Q: What does r²SCAN give for a fluorine-on-boron substitution (site 3 of 3) in hP12-WB2 [P6_3/mmc] (1-in-32 replacement)?
A: The a is 3.027 Å, the lattice parameter c is 13.99 Å, the average distance from the dopant site to its 3 nearest neighbors is 2.102 Å and the relative variation of the volume per atom is 1.279 %.

Q: What does rev-vdW-DF2 give for monoclinic Ge4SSe2Te [Pm]?
A: The a is 4.455 Å, the lattice parameter b is 3.920 Å, the lattice parameter c is 11.12 Å, the ρ_calc is 5.202 g/cm^3, the mean NN distance is 2.556 Å and the conventional unit cell angle β is 90.49 deg.

Q: What does r²SCAN give for hexagonal NaGeSb [P6_3mc]?
A: The a is 4.046 Å, the lattice parameter c is 11.79 Å, the ρ_calc is 4.319 g/cm^3 and the mean NN distance is 2.853 Å.

Task: estimate the r²SCAN result for SnSi5Ge6 [P3m1].
Answer: a 3.971 Å, lattice parameter c 19.76 Å, ρ_calc 4.277 g/cm^3 and mean NN distance 2.424 Å

Task: estimate the r²SCAN result for MgCd7Se4Te4 [P3m1].
Answer: a 4.476 Å and lattice parameter c 29.21 Å

Task: estimate the r²SCAN result for monoclinic Sc2ZrTaN4 [P2/m] (uniaxial strain ε = +2.25% along [001]).
Answer: a 5.465 Å, lattice parameter b 3.148 Å, lattice parameter c 5.647 Å, ρ_calc 7.588 g/cm^3, mean NN distance 2.236 Å and shortest N–neighbor distance in the first coordination shell 2.219 Å

Experimentally, Hg3AsS4Br (P63mc) has a = 7.43, c = 9.364 Å (hexagonal).
Task: estimate the OFR2 result for Hg3AsS4Br [P63mc].
Answer: a 7.456 Å and lattice parameter c 9.384 Å

Task: estimate the r²SCAN result for orthorhombic Sc3Se [Pnma].
Answer: a 6.588 Å, lattice parameter b 8.769 Å and lattice parameter c 6.036 Å

Q: What does r²SCAN give for tetragonal W5Mo4 [I4/mmm]?
A: The a is 9.493 Å, the lattice parameter c is 3.166 Å, the ρ_calc is 15.17 g/cm^3, the mean NN distance is 2.739 Å, the shortest W–neighbor distance in the first coordination shell is 2.740 Å and the largest W–ligand distance in the first coordination shell is 2.742 Å.

Task: estimate the r²SCAN result for orthorhombic WPt [Pmma].
Answer: a 4.491 Å, lattice parameter b 2.741 Å, lattice parameter c 4.974 Å, ρ_calc 20.55 g/cm^3, mean NN distance 2.741 Å and mean nearest-neighbour (NN) distance of platinum for a coordination number of 12 2.788 Å

Q: What does r²SCAN give for monoclinic Ca2Pd2GaSn3 [Cm] (under 0.5 GPa pressure)?
A: The a is 10.83 Å, the lattice parameter b is 4.454 Å, the lattice parameter c is 7.252 Å, the ρ_calc is 6.824 g/cm^3, the mean NN distance is 2.791 Å and the avg. NN distance at the Pd site (9 neighbors) is 2.897 Å.

Q: What does PBEsol give for CoPtPd2Si4 [Pm]?
A: The a is 5.401 Å, the lattice parameter b is 3.430 Å, the lattice parameter c is 5.958 Å, the ρ_calc is 8.713 g/cm^3, the mean NN distance is 2.352 Å and the conventional unit cell angle β is 90.33 deg.

Task: estimate the r²SCAN result for monoclinic Y5ScPt6 [C2/m].
Answer: a 8.462 Å, lattice parameter b 14.65 Å and lattice parameter c 4.869 Å

Task: estimate the PBEsol result for a manganese-on-chromium substitution in rhombohedral CrTi3TaC5 [R3m] (1-in-4 replacement).
Answer: a 3.046 Å, lattice parameter c 36.54 Å, average distance from the dopant site to its 6 nearest neighbors 2.063 Å and relative variation of the volume per atom -0.204 %

When LuNi2B2C (I4/mmm) is measured, a = 3.464, c = 10.631 Å (diffraction).
Q: What does rev-vdW-DF2 give for tetragonal LuNi2B2C [I4/mmm]?
A: The a is 3.455 Å and the lattice parameter c is 10.520 Å.

Task: estimate the r²SCAN result for rhombohedral La6MoO12 [R-3] (under 4 GPa pressure).
Answer: a 10.20 Å, lattice parameter c 9.840 Å, ρ_calc 6.304 g/cm^3, mean NN distance 2.174 Å, shortest Mo–neighbor distance in the first coordination shell 1.939 Å and largest Mo–ligand distance in the first coordination shell 1.939 Å

Q: What does r²SCAN give for HfTaW2Si4C8 [Cm]?
A: The a is 22.71 Å, the lattice parameter b is 3.179 Å, the lattice parameter c is 5.506 Å, the ρ_calc is 8.042 g/cm^3, the mean NN distance is 1.947 Å and the conventional unit cell angle β is 103.6 deg.

Task: estimate the r²SCAN result for rhombohedral Si3Ru2C2N3 [R3m] (under 16 GPa pressure).
Answer: a 2.760 Å, lattice parameter c 38.50 Å, ρ_calc 6.913 g/cm^3, mean NN distance 1.934 Å and avg. NN distance at the Ru site (6 neighbors) 2.248 Å

Task: estimate the r²SCAN result for tetragonal HfMnAu4 [P4/mmm] (under 4 GPa pressure).
Answer: a 3.455 Å, lattice parameter c 8.665 Å, ρ_calc 16.39 g/cm^3, mean NN distance 2.816 Å, shortest Hf–neighbor distance in the first coordination shell 2.850 Å and largest Hf–ligand distance in the first coordination shell 2.947 Å

Q: What does r²SCAN give for BaRh2Sn [R-3m] (-0.75% uniaxial strain along [0001])?
A: The a is 4.579 Å, the lattice parameter c is 16.65 Å, the ρ_calc is 7.612 g/cm^3, the mean NN distance is 2.784 Å, the shortest Ba–neighbor distance in the first coordination shell is 3.132 Å and the largest Ba–ligand distance in the first coordination shell is 3.132 Å.

Q: What does r2SCAN+D3(BJ) give for trigonal TiMo3S2Se6 [P3m1] ((0001) biaxial strain, ε = -1.5%)?
A: The a is 3.256 Å, the lattice parameter c is 25.67 Å, the ρ_calc is 6.157 g/cm^3, the mean NN distance is 2.479 Å, the shortest Ti–neighbor distance in the first coordination shell is 2.503 Å and the largest Ti–ligand distance in the first coordination shell is 2.509 Å.

Task: estimate the HSE06 result for an antimony-on-aluminum substitution in orthorhombic AgAlO2 (1-in-8 replacement).
Answer: a 5.497 Å, lattice parameter b 7.172 Å, lattice parameter c 5.378 Å, average distance from the dopant site to its 4 nearest neighbors 2.001 Å and relative variation of the volume per atom 2.670 %

Task: estimate the PBEsol result for trigonal Ga3AlN2P2 [P3m1] (uniaxial strain ε = -0.75% along [11-20]).
Answer: a 3.504 Å, lattice parameter c 11.67 Å, ρ_calc 4.388 g/cm^3, mean NN distance 2.046 Å, shortest P–neighbor distance in the first coordination shell 2.253 Å and largest P–ligand distance in the first coordination shell 2.351 Å

Task: estimate the r²SCAN result for Se substituting for O (4-fold site) in CaIrO3 [Cmcm] (1 in 18).
Answer: a 3.183 Å, lattice parameter b 9.998 Å, lattice parameter c 7.512 Å, average distance from the dopant site to its 2 nearest neighbors 2.247 Å and relative variation of the volume per atom 6.170 %

In the lab, In2Si2O7 (C2/m) shows a = 6.626, b = 8.604, c = 4.707 Å (single crystal, 300 K, single-crystal X-ray diffraction, on the paper's own axes). In the lab, unstrained In2Si2O7 (C2/m) shows a density of 5112 kg/m³, or 5.112 g/cm³.
Task: estimate the HSE06 result for monoclinic In2Si2O7 [C2/m] (uniaxial strain ε = -1% along [001]).
Answer: a 6.651 Å, lattice parameter b 8.678 Å, lattice parameter c 4.668 Å, ρ_calc 5.030 g/cm^3, mean NN distance 1.713 Å and shortest O–neighbor distance in the first coordination shell 1.609 Å

Task: estimate the HSE06 result for monoclinic Pb4Sn2S3Se3 [Cm] ((100) biaxial strain, ε = -1%).
Answer: a 22.35 Å, lattice parameter b 4.209 Å, lattice parameter c 7.405 Å, ρ_calc 7.054 g/cm^3, mean NN distance 2.831 Å and shortest Se–neighbor distance in the first coordination shell 2.791 Å

Task: estimate the r²SCAN result for orthorhombic CaPdGa2Sn [Fmm2] (remark: doubtful: the k-mesh, or the interpolation on it, may be too coarse).
Answer: a 5.940 Å and lattice parameter b 5.980 Å

Task: estimate the r²SCAN result for an iron-on-nickel substitution in rhombohedral CoNi2Al4 [R-3m] (1-in-8 replacement).
Answer: a 4.005 Å, lattice parameter c 19.39 Å, average distance from the dopant site to its 11 nearest neighbors 2.519 Å and relative variation of the volume per atom 0.088 %

Task: estimate the r²SCAN result for monoclinic Sr2MgCl6 [C2/m].
Answer: a 12.00 Å, lattice parameter b 4.087 Å, lattice parameter c 9.326 Å, ρ_calc 2.995 g/cm^3, mean NN distance 2.643 Å and conventional unit cell angle β 91.69 deg

Q: What does r²SCAN give for tetragonal WPtCu [P4/nmm]?
A: The a is 2.751 Å, the lattice parameter c is 11.24 Å, the ρ_calc is 17.27 g/cm^3 and the mean NN distance is 2.630 Å.

In experiments on Ce15B8N25 (R-3c), a = 14.5, c = 21.155 Å (diffraction).
Q: What does PBEsol give for rhombohedral Ce15B8N25 [R-3c]?
A: The a is 13.952 Å and the lattice parameter c is 20.646 Å.

Task: estimate the PBEsol result for a nickel-on-cobalt substitution in tetragonal CoB [I4_1/amd] (1-in-16 replacement).
Answer: a 2.917 Å, lattice parameter c 14.31 Å, average distance from the dopant site to its 7 nearest neighbors 2.139 Å and relative variation of the volume per atom 0.128 %